GGA-PBEsol run on MoWC in Pmn21 finished: intrinsic resistivity at 300 K = 20.0 μΩ·cm
revPBE+D3(BJ) run on berndtite (tin disulfide) in P-3m1, atomically thin sheet, 4 layers thick finished: cleavage energy = 0.59 J/m²
r²SCAN run on Li4BaP2 in R-3m finished: ρ = 2.80 g/cc, energy relative to competing phases = -12 meV per atom, cohesive energy of the solid = 3.10 eV atom⁻¹
GGA-PBEsol run on AlN (aluminum nitride), -1% biaxial strain parallel to (0001) finished: strain along the (0001) plane normal = 0.585 %
linear response in PBEsol run on PtGe2 (platinum digermanide) in Fm-3m finished: electron-phonon coupling parameter λel-ph = 0.70
GGA-PBE run on GaAgPtRu in F-43m, using the RuPtAgAl cell parameters finished: average DOS within approximately ±0.2 eV of the Fermi level = 0.916 states/eV per atom, average vF = 3.416 10⁵ m/s
r²SCAN run on MoMn3N4 in P-43m finished: ρ = 5.37 g/cc, cohesive energy of the solid = 4.90 eV atom⁻¹
r2SCAN+rVV10 run on Mn6Ca2SrN6 in R-3 finished: ρ = 4.98 g/cc, energy relative to competing phases = 65 meV per atom, cohesive energy of the solid = 4.48 eV atom⁻¹
HSE06 run on Ti2ClF5 in Amm2 finished: computed band gap = 2.42 eV
r²SCAN run on PdCsCl3 in Ibam finished: volume = 31.8 Å^3/atom
GGA-PBE run on cubic Sn2K2O3 finished: ρ = 3.91 g/cc, cohesive energy of the solid = 3.93 eV atom⁻¹; vs observed: Sn2K2O3 (rhombohedral, R-3m): density 3.98 g/cm³
r²SCAN run on FeCoP in F-43m finished: maximum local magnetic moment = 1.73 Bohr magnetons, net magnetization = 0.00 T, absolute spin polarisation at the Fermi level = 0.0 %, energy of the lowest non-ferromagnetic order relative to the ferromagnetic state = -14 meV per magnetic atom
GGA-PBE run on ZrHf3N4 in P-6m2 finished: average DOS within approximately ±0.2 eV of the Fermi level = 0.259 states/eV per atom
PET-MAD-S 1.6 (machine-learned potential) run on CaF2 (calcium fluoride) in Fm-3m, under 10 GPa pressure finished: volume = 12.3 Å^3/atom; vs observed: CaF2 (Fm-3m) at ambient pressure: volume 13.59 Å³/atom (diffraction)
HSE06 run on SrLi4TeS2 in R-3m finished: heat of formation = -1.53 eV atom⁻¹
HSE06@PBE run on Cd4ZnS3Se2 in Cm finished: computed band gap = 1.57 eV